With WC, we obtain for monoclinic CoPtSi2 (#6) (at p = 12 GPa) a calculated electronic band gap of 0.0 eV. With GW (G0W0@r2SCAN), we obtain for Na4BaAs2 (R-3m) (start: r²SCAN) a calculated electronic band gap of 1.6 eV. In the lab, unstrained SnS2 (berndtite, P-3m1) shows a band gap of 2.1 eV. Calculations on 2H-SnS2 (#164) ((0001) in-plane biaxial strain of +1.6%, no out-of-plane cell relaxation) with PBE+D3(BJ) yield a calculated electronic band gap of 1.1 eV. With DFT-LDA, we obtain for α′-Ag3In (Pm-3m) (at 2.5 GPa) a calculated electronic band gap of 0.0 eV. In the lab, GaSb (zinc blende, F-43m) at ambient pressure shows a band gap of 0.81 eV (0 K, low-temperature photoluminescence). Calculations on zinc-blende GaSb (at p = 4 GPa) with RPBE+D3 yield a calculated electronic band gap of 0.7 eV. Calculations on tetragonal Cd6SnSe7 (#139) with HSE06 hybrid DFT yield a calculated electronic band gap of 0.0 eV. Measurements on unstrained Si (4-layer polytype, P63/mmc) find a band gap of 1.2 eV (optical transmission). With rSCAN, we obtain for hexagonal diamond Si ((10-10) in-plane biaxial strain of +3%, no out-of-plane cell relaxation) a calculated electronic band gap of 0.4 eV. In the lab, unstrained BaZrO3 (cubic perovskite, Pm-3m) shows a band gap of 4.8 eV (powder, UV-visible spectroscopy). With r2SCAN meta-GGA, we obtain for cubic BaZrO3 (Pm-3m) (+2.4% uniaxial strain along [111], other dimensions held) a calculated electronic band gap of 3.7 eV.